CoFeO3 (R3c) by r2SCAN+U -> largest atomic moment 3.89 μB, magnetisation 0.00 T, lead of parallel spins over the best other order -141 meV per magnetic atom
wurtzite BN by PBEsol -> volume 5.9 Å³/atom [experiment: BN (F-43m): volume = 5.91 Å³/atom (diffraction)]
orthorhombic Na₃VO₄ (Pmn2₁), gap: HSE06 by the Bethe-Salpeter equation (on r2SCAN's bands, from HSE06's gap) -> photon energy of the first bright exciton (counted from HSE06's gap) 2.78 eV
monoclinic K₃Ni₂P₂ (C2/m) by PBEsol -> magnetic moment 0.00 μB/atom